Computed values

| Formula | Symmetry | Case | Method | Remark | Result | measured |
|---|---|---|---|---|---|---|
| Ca7O2Sb3 | I4/mmm | - | r2SCAN | - | field gradient Vzz (O) 1.41 ×10²¹ V/m²; field gradient's asymmetry (O) 0.00; quadrupole coupling size (O) 0.875 MHz; highest NQR line (O) 0.263 MHz | - |
| CCo2 | Pnnm | - | r2SCAN | - | volume 9.0 Å³ per atom | volume 9.38 Å³/atom (diffraction) |
| monoclinic HfO2 | P21/c | lithium–lanthanum defect pair (Li_i–La_Hf) | r2SCAN | some electrons of La_Hf–Li_i(-1) may be the host's own | transition level above valence band (0/-1) 4.76 eV | - |
| B4P3Sb | P3m1 | - | LDA | doubtful: the gap is so narrow that the bands may be crossed or inverted | theoretical band gap 0.05 eV | - |
| LaGa0.875Ti0.125O3 | Pnma | random solid solution | r2SCAN+U | - | mean nearest neighbour distances (Ti–O) 2.03 Å; mean nearest neighbour distances (Ga–O) 1.98 Å | - |
| Nb2O3 | R-3 | - | PET-OMat-S (machine-learned potential) | - | volume 14.1 Å³ per atom | - |
| La3MnPt8 | R3m | - | r2SCAN | - | mean Bader basin volume (La) 19.4 Å³; mean Bader basin volume (Mn) 14.6 Å³; mean Bader basin volume (Pt) 19.9 Å³ | - |
| Fe3Ni13 | Amm2 | - | r2SCAN | - | mean Bader charge (Fe) 0.40 e; mean Bader charge (Ni) -0.09 e | - |
| zircon-type CrO4Y | - | - | r2SCAN | - | lattice constant a 7.129 Å; lattice constant c 6.260 Å; density 4.278 g/cm³; mean distance to the nearest neighbour 1.805 Å; mean distance from Y to its 8 nearest neighbours 2.364 Å | a = 7.089, c = 6.281 Å (zircon, 300 K, powder XRD) |
| Al2GeN4Zn | I-42m | calculated at 600 K | r2SCAN | - | lattice thermal conductivity (a) 34 W/(m K); lattice thermal conductivity (b) 34 W/(m K); lattice thermal conductivity (c) 30 W/(m K) | - |
| CGaHfSc2 | P4/mmm | - | r2SCAN | - | formation energy -0.72 eV per atom | - |
| SrPbS2 | P4/mmm | - | r2SCAN+rVV10 | - | energy above hull 0.0 meV/atom; cohesive energy 4.39 eV/atom; density 5.58 g/cm³; formation energy with spin-orbit coupling -1.529 eV/atom | - |
| AuS3SrY | Cmcm | - | r2SCAN | has imaginary modes; without LO-TO splitting | highest zone-center phonon frequency 306 cm⁻¹ | - |
| CCa4N4 | Pnma | (001)-oriented surface, Ca-terminated, with N beneath, from the bulk band edges | HSE06 | - | surface ionization energy 2.30 eV | - |
| BaO8P2Pd | R-3 | - | r2SCAN | - | electron mass (in the ab plane) 6.9 m_e; electron mass (along c) 10 m_e | - |
| amorphous Si33H28N28C11 at 2.725 g/cm³ | - | - | r2SCAN+rVV10 | a learned potential made the glass | electronic dielectric constant 4.75; static dielectric constant 9.45 | - |
| InNi4Sb | Cmcm | - | r2SCAN | - | electrons per atom (filled shells, Sb 5s) 1.6; band centre from the Fermi level (filled shells, Sb 5s) -10.62 eV; electrons per atom (filled shells, Sb 5p) 3.5; band centre from the Fermi level (filled shells, Sb 5p) -5.03 eV | - |
| Ca2CrO7P | Cm | - | r2SCAN+U and HSE06 | - | highest polar longitudinal frequency 1130 cm-1 | - |
| MnMo4V5 | P4/mmm | - | r2SCAN | - | formation energy -0.13 eV per atom | - |
| 1L-MoTeS/1L-PtTeS | - | - | r2SCAN+rVV10 with HSE06 band edges | - | electron barrier from the lower sheet into the upper 0.432 eV | - |
| NbPd2Sn2Y | Pmn21 | - | r2SCAN shifted to the HSE06 gap | - | theoretical onset above band gap 0.51 eV; onset of direct absorption at 10 per μm 1.29 eV; direct absorption at 589 nm 65 per μm; efficiency of an ideal solar cell 0.5 μm thick by direct absorption 12.5 % | - |
| Mn15WO32 | Fmmm | - | r2SCAN+U | - | density 5.52 g/cm³; energy above competing phases 18 meV/atom; states at Fermi level 0.09 per eV per atom | - |
| LuNbS4 | I41/a | - | PBEsol | doubtful: the cell is unstable against strain in DFT | elastic constant C11 102.4 GPa; elastic constant C12 84.58 GPa; elastic constant C13 46.81 GPa; elastic constant C33 93.93 GPa; elastic constant C44 -3.37 GPa | - |
| Sc2Ti3Zn2 | R3m | - | r2SCAN | - | states at the Fermi level per eV per atom of its element (Sc 3d) 0.71; states at the Fermi level per eV per atom of its element (Ti 3d) 0.78; states at the Fermi level per eV per atom of its element (Zn 3d) 0.016 | - |
| Ba3LaRuIrO9 | P63mc | - | HSE06 | - | electronic permittivity 5.40; refractive index 2.32; birefringence 0.294; reflectance below the gap 0.159; electronic polarisability 32.8 Å³ per formula unit | - |
| HfTi2C | Cmmm | (100) surface, 6.9 Å film | r2SCAN | - | work function 4.12 eV | - |
| AcO6PbTa | P-31c | - | r2SCAN | - | distance to the next valence band 0.00 eV | - |
| MgGa | C2/m | - | vdW-DF-cx | - | density of states within about 0.2 eV of the Fermi level 0.374 states/eV per atom; mean Fermi velocity 10.68 10⁵ m/s | - |
| TiGeSi | C2/c | - | isotropic Eliashberg theory in r2SCAN | - | superconducting temperature by isotropic Eliashberg theory 0.0 K | - |
| C12Li2Na | P6/mmm | spin-orbit: if heavy | isotropic Eliashberg theory in r2SCAN | - | superconducting temperature by isotropic Eliashberg theory in r2SCAN, with any correction for spin-orbit coupling 0.8 K | - |
| Ir2K3O6 | R-3 | - | r2SCAN | - | effective density of valence states at 300 K 4.8e+20 per cm³; distance to the next valence band of its spin 0.00 eV; distance to the valence top of the other spin 0.03 eV | - |
| α-HgI2 | - | p-type conduction | HSE06 with spin–orbit coupling | - | highest power factor over relaxation time (300 K) 4.0 ×10¹⁰ W/(m K² s); highest power factor over relaxation time (600 K) 13 ×10¹⁰ W/(m K² s); highest power factor over relaxation time (900 K) 23 ×10¹⁰ W/(m K² s) | - |